First-principles data

La4N2S3 (Pnnm); r2SCAN with spin–orbit coupling; intrinsic a-axis thermopower at 900 K: -333 μV K⁻¹; b-axis Seebeck coefficient αb (undoped, T = 900 K): -862 μV K⁻¹; Seebeck coefficient along c at zero doping and T = 900 K: 99 μV K⁻¹
Sr3Mg2Bi4 (C2/m); r2SCAN+rVV10; Fermi-level DOS projected onto Sr 4d orbitals (per eV per Sr atom): 0.33; Fermi-level DOS projected onto Bi 6s orbitals (per eV per Bi atom): 0.034; Fermi-level DOS projected onto Bi 6p orbitals (per eV per Bi atom): 0.94
FrTlMnCl4 (P21/m); r2SCAN+U+rVV10; occupation n_6s per Tl atom: 1.9; centroid of the occupied Tl 6s PDOS (E_VBM = 0): -3.20 eV; occupation n_6p per Tl atom: 0.8; occupation n_3d per Mn atom: 5.2; centroid of the occupied Mn 3d PDOS (E_VBM = 0): -2.46 eV; occupation n_3p per Cl atom: 5.6
2-MnP4, (100) facet, P-terminated, with P and P beneath, from the bulk band edges; r2SCAN meta-GGA; surface electron affinity: 4.69 eV
Cu4P6N12O (I-43m); r2SCAN meta-GGA; cell volume per atom: 11.1 Å³/atom
YbOCl (R-3m); r2SCAN+rVV10; E above hull: 0.0 meV per atom; cohesive energy Ec: 5.28 eV atom⁻¹; theoretical density: 6.81 g/cm3; formation enthalpy with spin-orbit coupling: -3.187 eV atom⁻¹ [lab value: formation enthalpy = -962.1 kJ/mol (powder, average of published experimental values)]
YxBi1−xVO4 (x = 0.375) (I41/amd), chemically disordered alloy; HSE06 hybrid DFT; calculated band gap: 4.15 eV
Zn2GaTe4 (I-42m); r2SCAN+rVV10; plasma frequency: 3.05 eV; root mean square (RMS) electron velocity on the Fermi surface: 4.45 ×10⁵ m/s; product of electrical resistivity ρ and carrier mean free path λ: 25.1 ×10⁻¹⁶ Ω m²; smallest intraband plasma frequency: 2.97 eV; maximum Drude plasma frequency: 3.21 eV; electrical resistivity times electron mean free path (ρ·λ) for transport along the best axis: 24.0 ×10⁻¹⁶ Ω m²